DFT results

crystal & symmetry & theory & cell volume per atom [A^3/atom] & measured \\
\hline
monoclinic NbAlO₄ & - & SOGGA & 12 & - \\
Hg₂MgSeTe₂ & Immm, orthorhombic & SevenNet-0 (machine-learned potential) & 27 & - \\
CdCu₂GeTe₂Se₂ & C2, monoclinic & DFT (r2SCAN) & 26 & - \\
Ag₂KSbS₄ & I4̄2m, tetragonal & r²SCAN-L & 25 & volume = 25.01 Å³/atom (diffraction) \\